DFT results

According to r2SCAN, Y5AgAl4 in P4/mmm has an Y-4d N(E_F) per eV per Y atom of 0.70, an Ag-4d N(E_F) per eV per Ag atom of 0.13 and an Al-3p N(E_F) per eV per Al atom of 0.23.
According to r2SCAN+rVV10, monoclinic InSbSe in Cm, #8 has a max. phonon frequency of 218 cm-1, a highest zone-centre LO frequency of 215 cm-1, a ⟨ω_ph⟩ of 120 cm-1, an equivalent Debye temperature for the first phonon frequency moment of 230 K, a largest gap in the vibrational density of states (VDOS) of 13 cm-1 and a zero-point energy (ZPE) of 22.3 meV/atom.
At the HSE06 level, LaN in F-43m shows a V/N of 21.9 Å^3/atom. In the lab, LaN (Fm-3m) shows a volume of 18.62 Å³/atom (diffraction).
At the r2SCAN with HSE06 band edges level, a F vacancy defect in monoclinic Ba2TiOF6 in Cc, #9 (site 4a at 0.32 0.46 0.05) (remark: further charges may be stable; Its formation energy is below zero at every Fermi level, so either the crystal takes up this defect in bulk, or a competing phase that would limit it isn't listed) shows a number of unpaired electrons in the +1 charge state of 0.00 and a number of unpaired electrons in the 0 charge state of 1.
At the r2SCAN+rVV10 level, monoclinic copper metagermanate in C2/m, #12 shows an electron m* (∥ b) of 1.7 mₑ, an effective mass of electrons at an angle of 24° to the normal of the ab plane of 5.2 mₑ and a conduction-band effective mass at 4° from [10−1] of 36 mₑ.
At the r2SCAN level, monoclinic Mg2MnN2 in C2/m, #12 shows a conduction-band effective mass at 7° from [10−1] of 0.92 mₑ, an electron m* (∥ b) of 1.5 mₑ and a conduction-band effective mass at 20° from [101] of 3.6 mₑ.
According to BLYP, the (100) surface plane of orthorhombic SrLa5In6 in Immm, #71 (8.3 Å film) (remark: doubtful: it includes the strain energy of another functional's geometry) has a surface energy of 0.56 J m-2.
At the optB88-vdW level, δ-Al3Ni2 in P-3m1 shows an enthalpy of formation of -0.65 eV per atom. Measurements on it find a formation enthalpy of -67.5 kcal/mol (298 K).
According to PBEsol, tetragonal ScV2Ga4 in I4/mmm, #139 has an electrical resistivity at 300 K of 27.7 μΩ·cm.
According to r2SCAN, TaW2Mo8 in C2/m has a number of electrons in occupied 5d states per Ta atom of 3.9, an E_F-referenced center of mass of the occupied Ta 5d partial DOS of -2.70 eV, a number of electrons in occupied 5d states per W atom of 4.8, an E_F-referenced center of mass of the occupied W 5d partial DOS of -3.01 eV, a number of electrons in occupied 4d states per Mo atom of 5.2 and an E_F-referenced center of mass of the occupied Mo 4d partial DOS of -2.88 eV.
At the r2SCAN + spin-orbit coupling level, electrons in triclinic CaLa4Cu6S10 in P-1, #2 shows a thermopower at 300 K for a doping level of 1e+18 cm⁻³ of -616 uV/K, a thermopower at 300 K for a doping level of 1e+19 cm⁻³ of -419 uV/K, a thermopower at 300 K for a doping level of 1e+20 cm⁻³ of -232 uV/K and a thermopower at 300 K for a doping level of 1e+21 cm⁻³ of -85 uV/K.
At the r2SCAN+rVV10 level, Ge4Te3Se in R3m (remark: without LO-TO splitting) shows a maximum zone-center phonon frequency (no LO-TO splitting) of 176 cm-1.